DFT results

rhombohedral BaUCl6 (space group R-3) was studied in r2SCAN+U, where its magnitude of ms(U) with SOC equals 1.78 Bohr magnetons and its total spin moment (SOC included) equals 1.90 μB per formula unit.
In experiments on unstrained CsPbBr3 (Pnma), the volume is 39.66 Å³/atom (293 K, diffraction). orthorhombic cesium lead bromide ((010) in-plane biaxial strain of -1.5%) was studied in r²SCAN, where its volume equals 37.8 Å³ per atom.
triclinic RbKNp2Cl8 (space group P-1) was studied in r2SCAN+rVV10, where its net spin moment equals 0.00 μ_B/atom.
SmPO4 (space group P21/c) was studied in r²SCAN, where its elastic stiffness constant C11 equals 272 GPa, its elastic stiffness constant C12 equals 74.0 GPa, its elastic stiffness constant C13 equals 84.3 GPa, its elastic stiffness constant C22 equals 246 GPa, its elastic stiffness constant C23 equals 82.9 GPa and its elastic stiffness constant C33 equals 205 GPa.
Within r²SCAN, orthorhombic Y5Co2Sb (space group Fmmm) is found to have an incompressibility of 61 GPa.
Within r²SCAN, cubic NbWCrMn (space group F-43m) is found to have a DOS at EF of 0.36 per eV per atom.
cubic LaTa4O12 (space group Im-3m) was studied in r²SCAN, where its rms electron velocity at the Fermi level equals 0.95 10⁵ m/s, its ωp,a equals 0.54 eV, its ħω_p,b equals 0.54 eV and its unscreened plasma frequency along c equals 0.54 eV.
Within r2SCAN+rVV10, the (001) surface of V4Rh4Co (space group I4/mmm) (5.5 Å film) (remark: doubtful) is found to have a work function of 4.35 eV.